Simulation summary

Ga2 Ge1 Te4 (I4̄2m) | r²SCAN+rVV10 | formation energy from the elements: -0.16 eV atom⁻¹
F6 Ge2 Li1 Na1 (C2/c) | r2SCAN meta-GGA | formation energy from the elements: -2.55 eV atom⁻¹
Ni1 Pd1 Pt2 (P4/mmm) | r2SCAN meta-GGA | formation energy from the elements: -0.06 eV atom⁻¹
O8 Pb2 Si2 Ti1 (P4bm) | r2SCAN meta-GGA | formation energy from the elements: -2.56 eV atom⁻¹
B4 Mo4 Rh1 (C2/m) | r2SCAN meta-GGA | formation energy from the elements: -0.47 eV atom⁻¹
Ge2 La2 Te1 (R3̄m) | PET-OMat-S (machine-learned potential) | formation energy from the elements: -1.10 eV atom⁻¹
Pt2Sn5 (R-3m) | BEEF-vdW (remark: doubtful: it includes the strain energy of another functional's geometry) | formation energy from the elements: -0.27 eV atom⁻¹
Mo1 Rh10 V1 (Imm2) | DFT (PBEsol) | formation energy from the elements: -0.21 eV atom⁻¹
Al4 B2 Hf3 (R32) | r2SCAN meta-GGA | formation energy from the elements: -0.27 eV atom⁻¹
chalcopyrite zinc tin nitride (I4̄2d) | r2SCAN meta-GGA | formation energy from the elements: -0.08 eV atom⁻¹
CuF (F-43m) | SCAN | formation energy from the elements: -0.92 eV atom⁻¹
Au1 K1 Rb1 Sb1 (Ama2) | r2SCAN meta-GGA | formation energy from the elements: -0.61 eV atom⁻¹
Au1 Ge4 La2 Pt1 (Amm2) | r2SCAN meta-GGA | formation energy from the elements: -0.86 eV atom⁻¹
Mg6 S1 Se4 Te1 (Cm) | DFT (PBEsol) | formation energy from the elements: -1.16 eV atom⁻¹
SrAg4Ga (Cmmm) | r2SCAN meta-GGA | formation energy from the elements: -0.22 eV atom⁻¹
Al3 Cu1 Ru2 (P4/mmm) | rMS-RPBEl (remark: doubtful: it includes the strain energy of another functional's geometry) | formation energy from the elements: -0.62 eV atom⁻¹
CaInN (P4/nmm) | optB88-vdW (remark: doubtful: it includes the strain energy of another functional's geometry) | formation energy from the elements: -0.71 eV atom⁻¹
molybdenum ditelluride (MoTe₂) (C2/m) | mBEEF (remark: doubtful: it includes the strain energy of another functional's geometry) | formation energy from the elements: -0.28 eV atom⁻¹ [lab value: MoTe2 (P21/m): formation enthalpy = -84 kJ/mol (powder, 298.15 K, quoted from O'Hare and Hope)]
Ga2 Se1 Si1 (I4̄2d) | DFT-LDA (remark: doubtful: it includes the strain energy of another functional's geometry) | formation energy from the elements: -0.21 eV atom⁻¹
FeAl(BO3)2 (R-3) | r²SCAN+U | formation energy from the elements: -2.62 eV atom⁻¹
Cs6ZnS4 (P63mc) | r²SCAN+rVV10 | formation energy from the elements: -1.28 eV atom⁻¹
Mg2CuSi2 (P4/mbm) | r2SCAN meta-GGA | formation energy from the elements: -0.03 eV atom⁻¹
CsIrS2 (P63/mmc) | DFT (PBEsol) | formation energy from the elements: -0.75 eV atom⁻¹
Br6 Ni1 Rb1 Rh1 (P312) | r²SCAN+U+rVV10 | formation energy from the elements: -0.88 eV atom⁻¹
Ni5 Pd1 (Pmmn) | r2SCAN meta-GGA | formation energy from the elements: 0.03 eV atom⁻¹
Co1 Cu1 Hf2 Sn2 (I4̄2d) | r2SCAN meta-GGA | formation energy from the elements: -0.45 eV atom⁻¹
Cu4MgO3 (P21/m) | r2SCAN meta-GGA | formation energy from the elements: -1.07 eV atom⁻¹
Ti2MoNi (Fm-3m) | DFT (PBEsol) | formation energy from the elements: -0.29 eV atom⁻¹
Ag4 Al2 Y3 (C2/m) | HSE06 hybrid DFT | formation energy from the elements: -0.39 eV atom⁻¹
Pt1 Ta1 Ti1 W1 (P4mm) | DFT (PBEsol) | formation energy from the elements: -0.44 eV atom⁻¹
Co2 Sc2 Ta1 (Immm) | r2SCAN meta-GGA | formation energy from the elements: -0.12 eV atom⁻¹
C₆H₆IN (P3₂) | r²SCAN+rVV10 | formation energy from the elements: -0.01 eV atom⁻¹